Computed values

At the r2SCAN+U level, Ni2HfO5 (Pnnm) shows a largest atomic moment of 1.62 μB, a magnetisation of 0.00 T and a lead of parallel spins over the best other order of -7 meV per magnetic atom.
At the DFT (r2SCAN) level, Sr3Pt2P3 (Cmcm) shows an interband ε2 (0.5 eV) of 5.2, an interband ε2 (0.75 eV) of 11, an interband ε2 (1 eV) of 11, an interband ε2 (1.25 eV) of 11, an interband ε2 (1.5 eV) of 12 and an interband ε2 (2 eV) of 8.1.
At the r2SCAN+U level, CaNiO8Sc4 (R3m, No. 160) shows a hole mass (in the ab plane) of 26 m_e and a hole mass (along c) of 12 m_e.
At the vdW-DF-cx level, C2GeTi3 MAX phase shows a bulk modulus of 189 GPa. As measured, C2GeTi3 (P63/mmc) has a bulk modulus of 186 GPa (300 K, ultrasonic pulse echo).